BaO2Zn (space group P3121) | PET-OMat-S+D3(BJ) (machine-learned potential) | V/N 17.2 Å3/atom [measured: volume = 17.00 Å³/atom (diffraction)]